1. Se (No. 152): hybrid DFT (HSE06) computed minimum direct band gap 1.133 eV [expt.: smallest direct gap 1.95 eV (at an unstated temperature)]
2. rutile SnO2 (P42/mnm), -4.5% biaxial strain in the (001) plane, other dimensions held: HSE06@PBE computed minimum direct band gap 3.790 eV [expt.: unstrained SnO2 (tetragonal, P42/mnm): band gap 3.6 eV]
3. ordered GaTe₀.₅Se₀.₅ (No. 160), 2D sheet, 2-layer-thick film: HSE06@PBE computed minimum direct band gap 1.579 eV [expt.: GaTe0.5Se0.5 (alloy, monoclinic, C2/m): band gap 1.8 eV (nanostructure, photoluminescence)]
4. YScN₂ (No. 156), lattice fixed to that of YAlN₂: DFT-PBEsol computed minimum direct band gap 2.812 eV